{"formula": "C₂H₈N₄O₄Se", "sg": "No. 2", "xc": "r²SCAN+rVV10", "calculated least direct gap [eV]": 4.91}
{"formula": "NaAgHgBr4", "sg": "Imma", "xc": "HSE06", "calculated least direct gap [eV]": 1.96, "calculated band gap with spin-orbit coupling [eV]": 1.92, "calculated least direct gap with spin-orbit coupling [eV]": 1.92}
{"formula": "BaBi₂O₄", "sg": "No. 12", "xc": "HSE06", "calculated least direct gap [eV]": 3.74, "calculated band gap with spin-orbit coupling [eV]": 3.57, "calculated least direct gap with spin-orbit coupling [eV]": 3.60}
{"formula": "Hg₂GeSe₄", "sg": "No. 82", "xc": "HSE06", "calculated least direct gap [eV]": 1.24, "calculated band gap with spin-orbit coupling [eV]": 1.11, "calculated least direct gap with spin-orbit coupling [eV]": 1.11, "measured": "optical gap = 1.17 eV (at an unstated temperature, by diffuse reflectance), band gap = 1.17 eV (low-temperature tetragonal)"}
{"formula": "Cs3AlH6", "sg": "Fm-3m", "xc": "HSE06", "calculated least direct gap [eV]": 3.93, "calculated band gap with spin-orbit coupling [eV]": 3.41}
{"formula": "TlMgF₃ fluoroperovskite", "xc": "HSE06", "calculated least direct gap [eV]": 5.40, "calculated band gap with spin-orbit coupling [eV]": 5.07, "density [g/cm³]": 6.83, "energy above competing phases [meV/atom]": 16}
{"formula": "NaCeIn₄S₈", "sg": "No. 160", "xc": "HSE06", "calculated least direct gap [eV]": 0.74}
{"formula": "FeGeMoO₆", "sg": "No. 102", "xc": "HSE06", "calculated least direct gap [eV]": 2.22}
{"formula": "NaCa2PuF8", "sg": "I4/mmm", "xc": "r2SCAN", "calculated least direct gap [eV]": 1.01}
{"formula": "Cu2HgO4", "sg": "I41/a", "xc": "HSE06", "calculated least direct gap [eV]": 1.61, "calculated band gap with spin-orbit coupling [eV]": 1.58, "calculated least direct gap with spin-orbit coupling [eV]": 1.58}
{"formula": "Ca2MgBiSb", "sg": "Cmc21", "xc": "HSE06", "calculated least direct gap [eV]": 1.09, "calculated band gap with spin-orbit coupling [eV]": 0.35, "calculated least direct gap with spin-orbit coupling [eV]": 0.80}
{"formula": "ordered CdTe₀.₇₅Se₀.₂₅", "sg": "No. 215", "xc": "HSE06", "calculated least direct gap [eV]": 1.44, "calculated band gap with spin-orbit coupling [eV]": 1.17, "calculated least direct gap with spin-orbit coupling [eV]": 1.17}
{"formula": "orthorhombic KSCN", "xc": "HSE06", "calculated least direct gap [eV]": 5.35}
{"formula": "B₂O₃-II", "xc": "r2SCAN", "calculated least direct gap [eV]": 9.66}
{"formula": "Al₃BO₆", "sg": "No. 2", "xc": "HSE06", "calculated least direct gap [eV]": 7.76}
{"formula": "Cu₂W₄O₁₃", "sg": "No. 12", "xc": "HSE06", "calculated least direct gap [eV]": 1.63, "calculated band gap with spin-orbit coupling [eV]": 1.47, "density [g/cm³]": 6.85, "energy above competing phases [meV/atom]": 8}